crystal  symmetry  case  method  V/N [Å³ per atom]  observed
CoTiO2(OH)3  P1  -  r2SCAN+rVV10  9  -
Pd5AgP (palladium silver phosphide)  P4/mmm  -  r²SCAN  15  -
LiCoNbSe4 (lithium cobalt niobium selenide)  R3m  -  GGA-PBEsol  18  -
matlockite-type SrFCl  P4/nmm  -  GGA-PBEsol  19  volume = 19.74 Å³/atom (diffraction)
rocksalt PbSe  Fm-3m  -  DFT-LDA  27  volume = 28.71 Å³/atom (diffraction)
CuGa5Se8 (copper gallium selenide)  P-42m  -  r²SCAN  24  -
LiC (lithium carbide)  Immm  under 8 GPa pressure  DFT-LDA  9  LiC (Immm) at ambient pressure: volume = 11.99 Å³/atom (diffraction)
NaCu2TaSe4  P-42m  -  r2SCAN+rVV10  28  -
intermetallic GdRh5  P6/mmm  -  GGA-PBE  17  volume = 16.60 Å³/atom (diffraction)
Mn2F5  P-1  -  r2SCAN+U  13  -
PrMg2PdGe (praseodymium magnesium palladium germanide)  I4/mmm  -  r²SCAN  21  -
Sc3PbC (scandium lead carbide)  Pm-3m  -  MS2  19  -
intermetallic AlCu  R-3m  -  DFT-LDA  13  AlCu (C2/m): volume = 14.03 Å³/atom (diffraction)
A15 Ta3Sb  -  -  GGA-PBEsol  18  volume = 18.24 Å³/atom (diffraction)
intermetallic Ni3ZnAl2  P-3m1  without spin polarization  r²SCAN  12  -
RbSe2 (rubidium selenide)  I4/mmm  -  GGA-PBEsol  33  -